Compound, Space group, Case, Theory, Remark, Result, experiment
"melt-quenched amorphous As-Ge-S-Se (27 at.% Ge, 26 at.% S and 20 at.% Se, balance As)", -, -, r²SCAN+rVV10, a learned potential made the glass, phonon heat capacity Cv(500 K) in the harmonic approximation 0.379 kJ/(kg K); phonon heat capacity Cv(600 K) in the harmonic approximation 0.382 kJ/(kg K), -
Tl2SeCl6, "Fm-3m, #225", -, r²SCAN+rVV10, -, ΔEf -0.89 eV atom⁻¹, -
Ba4ZnBi4, "P4_2/nmc, #137", -, r²SCAN+rVV10, -, Vzz(Ba) 2.61 ×10²¹ V/m²; Ba-site field-gradient asymmetry parameter 0.78; abs(CQ) for Ba 14.9 MHz; highest Ba NQR frequency 8.17 MHz; Vzz(Zn) 0.75 ×10²¹ V/m²; Zn-site field-gradient asymmetry parameter 0.00, -
CaSnTeO6, P312, at 300 K, r²SCAN, -, κph 10 W m-1 K-1; lattice thermal conductivity κ_pure of isotopically pure material 10 W m-1 K-1; lattice thermal conductivity of a polycrystal with 100 nm grains 6.4 W m-1 K-1; phonon thermal diffusivity Dph 4.5 mm²/s; volumetric heat capacity at constant volume 2.27 MJ/(m³ K); specific-heat-weighted anharmonic phonon linewidth in percent of frequency 0.92, -
Sn3IrF3, "R3m, #160", -, r²SCAN+rVV10, -, magnetic moment 0.00 μB per atom, -
ErPN2, P21/m, -, r²SCAN, -, cell volume per atom 14.1 Å3/atom, -
IrPtB, "P2_1/m, #11", -, r²SCAN, -, B-site field-gradient asymmetry parameter 0.02, -
HfCu4Al8, I4/mmm, -, r²SCAN, -, shear elastic modulus 67.7 GPa; Young's modulus of elasticity 172 GPa; Poisson's ratio 0.27; ρ_calc 5.76 g/cm^3; inverse volume compressibility 126 GPa; AU 0.15, -
MgV2O4, "I4_1/a, #88", -, HSE, -, magnitude of the largest V magnetic moment within atomic spheres 1.52 μ_B, "MgV2O4 (tetragonally distorted spinel, I-4m2): ordered moment 0.47 μB (for V, neutron diffraction)"
KCuMgSe2, "P2/c, #13", -, r²SCAN+rVV10, -, calculated direct band gap 2.40 eV, -
Sc4Ir3Zn, R-3m, -, r²SCAN, -, spectral reflectance R(λ) at 450 nm 33 %; spectral reflectance R(λ) at 550 nm 51 %; spectral reflectance R(λ) at 633 nm 60 %; spectral reflectance R(λ) at 650 nm 62 %, -
TaNb2B3O12 (1 0 3) surface, "I4_1/amd, #141", -, r²SCAN, -, specific surface energy 0.93 J/m², -